DFT results

ordered Mg$_{0.5}$Hg$_{0.5}$Se$_{0.5}$S$_{0.5}$ (R3m) by r2SCAN+rVV10 => K$_0$ 55 GPa
monoclinic ZnP$_2$ by r²SCAN => K$_0$ 76 GPa; vs lab value: bulk modulus 64.5 GPa (single crystal, ultrasonic velocities)
AlRhRuTi (F$\bar{4}$3m) by r²SCAN => K$_0$ 228 GPa
Al$_3$Co$_2$La (P6/mmm) by r²SCAN => K$_0$ 101 GPa
Pt$_2$Mn (I4$_1$/amd) by r²SCAN => K$_0$ 206 GPa
praseodymium rhodium germanide PrRh2Ge2 (#139) by r²SCAN => K$_0$ 131 GPa